Computed values

r²SCANh gives Hf4Nb2O13 (space group Ima2) a mean atomic volume of 10.5 Å^3/atom. r²SCAN+rVV10 gives BiSrLi (space group F-43m) an E_f of -0.84 eV per atom. r²SCAN, of the electrons alone predicts that dithallium triselenide (Tl2Se3) (space group C2/c) has an optical index n of 3.570 and an optical anisotropy Δn of 0.860. DD-r²SCANH with spin-orbit coupling predicts that NbAg3Te4 (space group P-43m) has a smallest vertical gap relative to the band gap Eg, both from DD-r2SCANH of 0.46 eV. r2SCAN meta-GGA predicts that In2Zn3O6 (space group R3m) has an εs of 13.5. r²SCAN+rVV10 predicts that HfRaS3 (space group P63/mmc) (remark: without LO-TO splitting) has a highest optical phonon frequency at Γ of 377 1/cm. r2SCAN meta-GGA gives LiDyIn2Cl6 (space group R3) a mean atomic volume of 27.2 Å^3/atom. Measurements on ZnY (Pm-3m) find a volume of 22.56 Å³/atom (diffraction). DFT-LDA predicts that B2 ZnY (space group Pm-3m) has a mean atomic volume of 20.9 Å^3/atom. GGA-PBE predicts that VAg2RbS4 (space group I-42m) has a D_calc of 4.01 g cm⁻³, an energy above the convex hull of competing phases of 51 meV per atom and a cohesive energy per atom of 3.58 eV per atom. a fit to the RPA's screening (on r²SCAN's bands) predicts that butter of antimony (SbCl3) (space group Pnma) has an inverse screening length of 1.23 Å⁻¹. r²SCAN+rVV10 gives NbGaSr2O6 (space group R-3m) an electron effective mass of 0.92 m_e. r²SCAN+rVV10 gives KMn2Se3 (space group C2/m) a magnetic moment per atom of 0.00 μB/atom. PET-MAD-S 1.6 (machine-learned potential) predicts that TaMo2CN2 (space group P-6m2) has a mean atomic volume of 10.5 Å^3/atom. r²SCAN+rVV10 with independent particles and HSE06's gap, where absorption reaches 1 per μm gives NaCuS (space group Cmcm) (remark: by direct transitions alone, 0.28 eV above the indirect gap) an absorption onset (α = 1 μm⁻¹) of 2.14 eV. rev-vdW-DF2 predicts that Zr2TiC3 (space group P-3m1) has a mean atomic volume of 12.1 Å^3/atom. PET-MAD-S 1.6 (machine-learned potential) gives TaNb2CN2 (space group P-6m2) an E_f of -1.08 eV per atom. r²SCAN+rVV10 predicts that RbTaOF4 (space group C2/m) has a shear modulus G of 29 GPa and an E-modulus of 70 GPa. GFN1-xTB (tight binding) gives a two-dimensional (2D) nanosheet of molybdenum(IV) sulfide (MoS2) (uniaxial strain εxx = +1.5%, x ∥ shortest lattice vector) a directional harmonic mean hole mass ⟨1/mh*⟩⁻¹ of 1.103 m_e, a strain energy of 1.656 meV per atom and an in-plane uniaxial stress (+ tensile, − compressive) of 1.115 N/m. r²SCAN+U gives NbCrKF6 (space group I-4m2) a mean atomic volume of 16.1 Å^3/atom. GGA-PBE predicts that Be3Ni2Si (space group P-3m1) has a magnetic moment per atom of 0.00 μB/atom. phonons alone in r²SCAN, at 300 K gives Ga2Th (space group P6/mmm) a 300 K mean free path of conduction electrons of 17.6 nm. r²SCAN+rVV10 predicts that thorium monotelluride (ThTe) (space group Fm-3m) has a calculated bandgap of 0.00 eV. r²SCAN+rVV10 gives GaF (space group P4/nmm) a calculated bandgap of 0.00 eV. HSE06 hybrid DFT gives GaGeS (space group R-3m) a calculated minimum direct band gap of 0.78 eV. GGA-PBE gives C_N (3-fold site) in Al2InN3 (space group Cmc21) (x_C = 5.56%) a total spin magnetic moment of the cell of 1 Bohr magnetons and a highest spin magnetic moment among all atomic sites of 0.328 Bohr magnetons. r2SCAN meta-GGA predicts that potassium molybdate(VI) (K2MoO4) (space group Pnma) (remark: without LO-TO splitting) has a highest optical phonon frequency at Γ of 919 1/cm. GGA-PBEsol gives HfIr3 (space group Pm-3m) (+1.2% biaxial strain in the (001) plane) a lowest zone-center optical phonon frequency (negative if imaginary) of 128.9 1/cm, a phonon-limited basal-plane resistivity at room temperature of 10.79 μΩ-cm, an e-ph resistivity at room temperature (I ∥ c) of 10.21 μΩ-cm, a λe-ph of 0.351 and an electron mean free path (EMFP) at room temperature of 9.481 nm. Experiment gives TaKN2 (Pbca) a band gap of 2.5 eV (powder, diffuse reflectance). r²SCANh predicts that TaKN2 (space group I-42d) has a calculated bandgap of 3.71 eV. PBE+D3(BJ) gives a two-dimensional (2D) nanosheet of ZrTiNTe2 (space group R3m) (number of layers: 2) a cleaving energy of 0.60 J/m^2. r²SCAN+rVV10, at 0 K, by one route gives NbNa3Se4 (space group C2) a spontaneous polarisation of 32.5 μC cm⁻². Measurements on unstrained SiC (zincblende, F-43m) find an electron mass of 0.31 m_e. GGA-PBEsol predicts that 3C-carborundum (space group F-43m) (+1.2% [110] uniaxial strain) (remark: doubtful: the result may have an error that comes from the set-up or the analysis) has an electron effective mass of 0.29 m_e. HSE06 hybrid DFT predicts that InLiH4 (space group I41/a) has a calculated minimum direct band gap of 3.92 eV.